DFT results

Formula	Symmetry	System	Functional	Remark	Volume [Å3/atom]	experimental value
Ti₄MgLiK₃Te₉	P3m1	-	r2SCAN	-	30	-
RuGe	Pm3̄m	-	r2SCAN+D3(BJ)	-	13	-
Mn₈O₁₃F₃	Pm	-	r2SCAN+U	-	10	-
C₁₉H₁₄F₆N₂	P1̄	under an applied pressure of 0.5 GPa	r2SCAN+D3(BJ)	doubtful: the cell isn't fully relaxed	10	C19H14F6N2 (P-1) at ambient pressure: volume = 10.38 Å³/atom (90 K, diffraction)
In₅AsSb₄	R3m	-	AM05	-	34	-
Re₄ScGe₂	P4₂/mnm	-	r2SCAN	-	16	-
LiGaSeS	Cc	-	r2SCAN	-	22	-
B₄As₄S₇	P1̄	-	r2SCAN+D4	-	20	-